Computed values

Formula	Symmetry	Case	Functional	Remark	Result	experiment
LiGaSe2	Pna21	-	LAK	-	volume per atom 24.3 Å3/atom	volume = 22.98 Å³/atom (diffraction)
BeCd₂ZnAs₈	C222, No. 21	-	r²SCAN+rVV10	-	formation enthalpy -0.10 eV/atom	-
Cu₉O₂(SeO₃)₄Cl₆	P1, No. 1	-	r²SCAN+U	-	Weiss constant θ -33 K	-
Ta₂PdS₆	C2/m, No. 12	Ta self-interstitial (Taᵢ), in the growth that favours it most	r²SCAN+rVV10 with HSE06 band edges	further charges may be stable	formation energy ΔEf with the Fermi level at the center of the bandgap 1.85 eV	-
Ta₂C(011̄2)–Au(001) interface	-	-	r²SCAN+rVV10	-	ideal work of separation 3.52 J/m^2; work of adhesion (capped at twice the metal surface energy) 2.79 J/m^2; equilibrium wetting angle θeq 0 °; interfacial separation 1.72 Å	-
MgVPd₄	P4/mmm, No. 123	-	DFT-r2SCAN	-	plasma energy 4.64 eV; Fermi velocity vF (rms) 4.01 ×10⁵ m/s; ρλ 10.8 ×10⁻¹⁶ Ω m²; lowest free-carrier plasma energy 2.67 eV; ħω_p (max) 5.37 eV; best-axis ρλ 8.26 ×10⁻¹⁶ Ω m²	-
YAgZnIn	F4̄3m, No. 216	-	DFT-r2SCAN	-	Y 4d PDOS at EF (states/eV/Y atom) 0.54; Ag 4d PDOS at EF (states/eV/Ag atom) 0.030; Zn 3d PDOS at EF (states/eV/Zn atom) 0.007; In 5s PDOS at EF (states/eV/In atom) 0.025; In 5p PDOS at EF (states/eV/In atom) 0.23	-
NaFe(SeO4)2	C2/m	at 300 K	r²SCAN+U	-	phonon frequency at which cumulative κ_lat reaches 50% of the total 62 cm^-1; phonon frequency at which cumulative κ_lat reaches 90% of the total 224 cm^-1	-
A15 Mo₃Pt	-	-	DFT-r2SCAN	-	magnetization M 0.00 μ_B/atom	-
ZrMn₂BC	Cmcm, No. 63	-	DFT-r2SCAN	-	intensity reflection coefficient at 450 nm 51 %; intensity reflection coefficient at 550 nm 55 %; intensity reflection coefficient at 633 nm 56 %; intensity reflection coefficient at 650 nm 56 %	-
C3H6LiO7P	P-1	-	r²SCAN+rVV10	-	calculated lowest direct bandgap 3.76 eV	-
C₁₀H₂₀Cl₂CuN₄O₁₀	P1̄, No. 2	-	DFT-HSE06	-	size of the largest magnetic moment inside any copper atomic sphere 0.75 μB	-